Computed values

Compound & Space group & Case & Theory & Remark & Result & measured \\
\hline
tetragonal TiAlN$_2$ (001) [rock salt (100)] grown on rhombohedral Bi$_4$Te$_3$ (10$\bar{1}$1) & - & - & r2SCAN+rVV10 & this method failed a lab check: work of separation & work of separation 1.26 J/m2 & - \\
Fe$_4$Pt$_6$CoNi & P4/mmm, tetragonal & 1/1 superlattice & PBEsol & - & magnetization M 1.3 μ_B/atom & - \\
C$_4$H$_{12}$F$_4$O$_2$Se$_2$Pb$_2$ & P$\bar{1}$, triclinic & at a pressure of 4.5 GPa & LDA & - & hole effective mass (harmonic mean over directions) 4.499 m0 & - \\
AgZn2Ga & Imm2 & - & r²SCAN & - & average volume per atom 16 Å3/atom & - \\
ZrFe$_2$CP & Cmcm, orthorhombic & - & r²SCAN & - & first-neighbor distance r(Fe–C) 1.83 Å; first-neighbor distance r(Fe–P) 2.26 Å; first-neighbor distance r(Zr–C) 2.40 Å & - \\
MgFeTi$_4$O$_{10}$ & Amm2, orthorhombic & temperature: 300 & r²SCAN & - & four-phonon contribution to the total scattering rate of heat-carrying phonons at 300 K (BTE, r2SCAN) 8.4 %; phonon MFP at 50% of cumulative κ$_L$ at 300 K from the Boltzmann transport equation with r2SCAN 53.5 nm & - \\
Bi$_{12}$GeO$_{20}$ & I23, cubic & - & r2SCAN+D3 & - & heat of formation -1.4 eV per atom & - \\
Zr$_2$TiPd$_4$As$_4$ & Pm, monoclinic & - & HSE06 with spin–orbit coupling & - & undoped electrical conductivity over relaxation time along the third principal axis at 300 K 20 ×10¹⁸ per Ω m s; undoped electrical conductivity over relaxation time along the third principal axis at 600 K 19 ×10¹⁸ per Ω m s; undoped electrical conductivity over relaxation time along the third principal axis at 900 K 20 ×10¹⁸ per Ω m s & - \\
K3LiTe2 & Ibam & - & r2SCAN+rVV10 & - & first-neighbor distance r(Li–Te) 2.91 Å; first-neighbor distance r(K–Te) 3.40 Å & - \\
UCuGa & P$\bar{6}$2m, hexagonal & - & r²SCAN & doubtful & lowest optical-branch frequency at the BZ center (negative for an imaginary mode) -115.6 1/cm & - \\
CoCrV$_4$O$_{12}$ & P1, triclinic & - & r2SCAN+U & - & elastic stiffness C44 30.4 GPa; elastic stiffness C55 35.6 GPa; elastic stiffness C66 33.3 GPa; elastic stiffness C14 -0.8 GPa; elastic stiffness C15 0.6 GPa; elastic stiffness C16 5.7 GPa & - \\
La$_4$Ge$_3$S$_{12}$ & R3c, rhombohedral & - & r²SCAN & signs depend on the cell's orientation & second-harmonic generation coefficient d22 -6.86 pm/V; second-harmonic generation coefficient d31 -3.85 pm/V; second-harmonic generation coefficient d33 2.58 pm/V & - \\
ZrRu$_2$Sn & Fm$\bar{3}$m, cubic & - & r²SCAN & - & Hill-averaged Poisson ratio 0.269; polycrystalline longitudinal elastic wave velocity v$_l$ 5.943 km/s; v$_t$ (polycrystal) 3.342 km/s; Debye temperature from elastic constants 433.2 K & - \\
Y$_4$Zn$_2$In$_5$ & P2/m, monoclinic & - & r²SCAN & - & mean Y Bader volume 17.5 Å3; mean Zn Bader volume 22.7 Å3; mean In Bader volume 30.9 Å3 & - \\
ordered Cd$_{0.25}$Hg$_{0.25}$Zn$_{0.5}$S & R3m, rhombohedral & - & rSCAN & - & theoretical band-gap energy 1.0 eV & - \\
Na$_4$B$_2$O$_5$ & C2/c, monoclinic & - & r²SCAN & - & vibrational Helmholtz energy A$_{vib}$ at 50 K 84 meV per atom; vibrational Helmholtz energy A$_{vib}$ at 100 K 82 meV per atom; vibrational Helmholtz energy A$_{vib}$ at 200 K 73 meV per atom; vibrational Helmholtz energy A$_{vib}$ at 298 K 56 meV per atom; vibrational Helmholtz energy A$_{vib}$ at 600 K -27 meV per atom; vibrational Helmholtz energy A$_{vib}$ at 1000 K -190 meV per atom & - \\
CsHgScF$_6$ & P312, trigonal & - & HSE06 & - & theoretical minimum direct band gap 5.43 eV; theoretical band gap in the presence of spin-orbit coupling 5.30 eV; theoretical lowest direct energy gap with spin–orbit effects 5.30 eV & - \\
MnNb4O12 & P1 & - & r2SCAN+U & - & mean Bader charge on manganese atoms 2.00 e; mean Bader charge on niobium atoms 2.88 e; mean Bader charge on oxygen atoms -1.13 e & - \\
ZrNb3C4 & Pmmm & - & HSEsol & - & theoretical band-gap energy 0.0 eV & - \\
MgCoGa & Pmmm, orthorhombic & - & r²SCAN & - & absorption cross section per particle volume (C$_{abs}$/V) for a small sphere immersed in water, 400 to 700 nm 17 μm²/μm³; absorption cross section per particle volume (C$_{abs}$/V) for a small sphere immersed in water, 700 to 1350 nm 3.3 μm²/μm³ & - \\
Rb6MgO4 & P63mc & - & HSE06 & - & theoretical band-gap energy 2.6 eV & - \\
Zr$_6$CI$_{12}$ & R$\bar{3}$, rhombohedral & - & r²SCAN & - & elastic shear modulus 10 GPa; modulus of elasticity in tension 23 GPa & - \\
V3SnO8 & P2 & - & r²SCAN & - & density of states within about 0.4 eV of the Fermi energy 0.269 states/eV per atom; spin polarisation in the vicinity of the Fermi level 99.75 %; largest on-site spin moment 1.164 Bohr magnetons & - \\
Sr$_4$MgFe$_3$O$_{12}$ & Im$\bar{3}$m, cubic & - & r2SCAN+U & - & η$_Q$(Fe) 0.00 & - \\
ordered ZnSe$_{0.8}$S$_{0.2}$ & R3m, rhombohedral & - & HSE06 & - & theoretical minimum direct band gap 2.46 eV; theoretical band gap in the presence of spin-orbit coupling 2.32 eV & ZnSe0.8S0.2 (P63mc): band gap = 2.84 eV (nanostructure, UV-vis absorption edge) \\
Cd$_2$ZnTe$_2$Se & Cmc2$_1$, orthorhombic & - & HSE06 with spin–orbit coupling & - & intrinsic carrier concentration at 900 K 1.2e+15 cm^-3 & - \\
YTi0.875Al0.125O3 & Pnma & random alloy & r2SCAN+U & - & heat of formation -3.6 eV per atom & - \\
BiSnSbO$_6$ & P$\bar{3}$1c, trigonal & Nb replacing Sn (NbSn) & HSE06 & - & donor level (+/0) above E$_v$ 2.78 eV; donor level (+/0) below E$_c$ 0.67 eV; acceptor level (0/-) above E$_v$ 3.14 eV; acceptor level (0/-) below E$_c$ 0.30 eV & - \\
Sc$_4$ZnSnO & Cmcm, orthorhombic & - & r²SCAN & - & unscreened plasma frequency 1.33 eV; root-mean-square Fermi velocity 2.10 ×10⁵ m/s; bulk resistivity × electron mean free path 63.0 ×10⁻¹⁶ Ω m²; lowest Drude plasma frequency 1.27 eV; ω$_p$,max 1.41 eV; ρ × λ (best axis) 58.0 ×10⁻¹⁶ Ω m² & - \\
La$_3$Ni$_7$Si$_4$ & C2/m, monoclinic & - & r²SCAN & - & real dielectric function ε$_1$(633 nm) -3.9; absorptive part ε$_2$ of the complex permittivity for 633 nm light 19 & - \\
K$_4$AmO$_4$ & C2/m, monoclinic & - & r2SCAN shifted to the HSE06 gap & - & refractive index for 589 nm light polarised parallel to the b-axis 1.80; refractive index at 589 nm for light polarized at 20° to a 1.91; index of refraction at 589 nm for light polarized 51° from the c-axis 1.96 & - \\
Fr$_2$PtH$_4$ & I4/mmm, tetragonal & - & HSE06 & - & average volume per atom 26 Å3/atom & - \\